Calculated properties

Formula & Symmetry & Case & experiment & Theory & Remark & Result \\
\hline
orthorhombic LaAu$_6$In & Pmm2, #25 & - & - & DFT (r2SCAN) & - & Fermi-level DOS including spin-orbit effects 0.37 per eV per atom \\
rhombohedral Al$_2$(CN$_2$)$_3$ & R$\bar{3}$c, #167 & Si$_{N}$ defect, equilibrated with the crystal's decomposition phases & - & r²SCAN with HSE06 band edges & further charges may be stable & formation energy E$_f$ of the defect with charge +3 for a Fermi level at the top of the valence band 1.89 eV; formation energy E$_f$ of the defect with charge +2 for a Fermi level at the top of the valence band 4.37 eV; formation energy E$_f$ of the defect with charge +1 for a Fermi level at the top of the valence band 6.50 eV; formation energy E$_f$ of the defect with charge 0 for a Fermi level at the top of the valence band 8.92 eV; formation energy E$_f$ of the defect with charge -1 for a Fermi level at the top of the valence band 12.05 eV \\
AlSb & P42/mnm & - & - & r²SCAN with spin–orbit coupling & The undoped crystal's own electrons and holes change the coefficient by 10 μV/K or more up to 10¹⁸ per cm³ at 900 K, and the second set's often at heavier doping and lower temperature too. Those values hang on the gap, and on giving electrons and holes the same relaxation time. r2SCAN usually makes a gap too narrow. HSE06 gives these bands a gap of 1.12 eV & S$_a$ (undoped, 600 K) -299 μV K⁻¹; S$_a$ (undoped, 900 K) -203 μV K⁻¹; undoped thermopower at 600 K with ∇T along c -400 μV K⁻¹; undoped thermopower at 900 K with ∇T along c -327 μV K⁻¹ \\
BaPdAgGa & R3m & - & - & DFT (r2SCAN) & - & single-crystal elastic constant C13 30.92 GPa; single-crystal elastic constant C33 72.15 GPa; single-crystal elastic constant C44 12.78 GPa; Poisson's ratio (Hill) 0.341; polycrystalline longitudinal sound velocity 3.345 km/s; v$_t$ (polycrystal) 1.644 km/s \\
ZrO$_2$(101) (P4$_2$/nmc) covered by Rh(111) (Fm$\bar{3}$m) & - & - & - & r²SCAN+rVV10 & this method failed a lab check: work of separation & ideal work of separation (W$_{sep}$) 1.59 J m⁻² \\
orthorhombic ScZrGa$_3$ & Cmcm, #63 & - & - & DFT (r2SCAN) & - & number of electrons in occupied 3d states per Sc atom 1.9; DOS-weighted average of E − E$_F$ over occupied Sc 3d states -1.80 eV; number of electrons in occupied 4d states per Zr atom 3.1; DOS-weighted average of E − E$_F$ over occupied Zr 4d states -1.66 eV; number of electrons in occupied 4s states per Ga atom 1.0; DOS-weighted average of E − E$_F$ over occupied Ga 4s states -7.25 eV \\
orthorhombic YSc$_3$AlN$_5$ & Imm2, #44 & - & - & BEEF-vdW & doubtful & electron effective mass m* 0.29 m₀ \\
cubic Sc$_3$GaO & Pm$\bar{3}$m, #221 & in the Sc$_3$FeO lattice & - & BEEF-vdW & - & lowest optical-branch frequency at the BZ center (negative for an imaginary mode) 144.0 cm⁻¹ \\
L10 MnAl & - & -0.5% uniaxial deformation along [100] & - & hybrid DFT (HSE06) & doubtful & lowest optical-branch frequency at the BZ center (negative for an imaginary mode) 251.2 cm⁻¹ \\
monoclinic ordered KAl$_{0.5}$In$_{0.5}$Sb & P2/m, #10 & periodic 2/2 multilayer & - & SG4 & doubtful: the gap is so narrow that the bands may be inverted & electron effective mass m* 0.16 m₀ \\
InCl & P63/mmc & - & - & hybrid DFT (HSE06) & - & calculated electronic band gap 3.22 eV \\
hexagonal ZrCo$_6$Pt$_4$Si$_2$ & P$\bar{6}$m2, #187 & - & - & DFT (PBEsol) & - & density of electronic states g(E) within roughly 0.4 eV on either side of the Fermi level 1.185 states/eV per atom; spin polarisation of the electronic states near the Fermi level -39.23 %; largest local spin magnetic moment μ$_{spin}$ 1.269 μ_B \\
NbO2 & I41/amd & - & - & DFT (r2SCAN) & - & perceptual lightness L* 81; CIELAB red-green coordinate a* -1; CIELAB b* (+ yellow, − blue) 43; chroma in the CIE L*a*b* colour space 43 \\
orthorhombic HgCd$_2$O$_3$ & Imm2, #44 & - & - & DFT (r2SCAN) & - & perceptual lightness L* 46; CIELAB red-green coordinate a* 1; CIELAB b* (+ yellow, − blue) 3; chroma in the CIE L*a*b* colour space 3 \\
tetragonal Ca$_2$AgZn$_4$Ge$_3$ & P$\bar{4}$m2, #115 & - & - & DFT (r2SCAN) & - & bulk modulus 71 GPa \\
2H-WS$_2$ & P6$_3$/mmc, #194 & holes in the valence band & - & HSE06 with spin–orbit coupling & - & 300 K Seebeck coefficient when doped to 1e+18 carriers per cubic centimeter 432 μV K⁻¹; 300 K Seebeck coefficient when doped to 1e+19 carriers per cubic centimeter 238 μV K⁻¹; 300 K Seebeck coefficient when doped to 1e+20 carriers per cubic centimeter 81 μV K⁻¹; 300 K Seebeck coefficient when doped to 1e+21 carriers per cubic centimeter 35 μV K⁻¹ \\
La4AsNSe2 & P2/m & - & - & r²SCAN+rVV10 & - & elastic tensor component C$_{11}$ 139 GPa; elastic tensor component C$_{12}$ 47.4 GPa; elastic tensor component C$_{13}$ 61.0 GPa; elastic tensor component C$_{22}$ 136 GPa; elastic tensor component C$_{23}$ 61.6 GPa; elastic tensor component C$_{33}$ 127 GPa \\
tetragonal Ga$_2$GeTe & I$\bar{4}$2d, #122 & Si$_{Ga}$ defect & - & hybrid DFT (HSE06) & - & (1+/0) thermodynamic transition level above the valence band edge 1.13 eV; (1+/0) thermodynamic transition level below the conduction band edge 0.00 eV \\
Nb$_2$CAs MAX phase & - & - & bulk modulus 224 GPa (295 K, synchrotron X-ray diffraction in a diamond anvil cell to 41 GPa) & vdW-DF3-opt2 & - & bulk modulus 214 GPa \\
trigonal Si$_6$As$_8$Se$_3$ & P31m, #157 & - & - & r²SCAN+D4 & - & calculated electronic band gap 0.52 eV \\
tetragonal Sr$_3$AlO$_4$F & I4/mcm, #140 & - & - & DFT (r2SCAN) & - & mean atomic volume 14.1 Å³ per atom \\
CuAl2-type In$_2$Cu & I4/mcm, #140 & sheared by +4.5% between the [001] and [100] axes & - & hybrid DFT (HSE06) & - & lowest optical-branch frequency at the BZ center (negative for an imaginary mode) 67.61 cm⁻¹ \\
Rb2AgI3 & Pnma & - & - & r²SCAN+rVV10 & - & elastic tensor component C$_{44}$ 6.9 GPa; elastic tensor component C$_{55}$ 7.2 GPa; elastic tensor component C$_{66}$ 9.8 GPa \\
rhombohedral SrPbSn$_2$ & R$\bar{3}$m, #166 & - & - & r²SCAN with the coupling to phonons & - & electronic specific heat coefficient γ calculated with r2SCAN 7.49 mJ/(mol K²) \\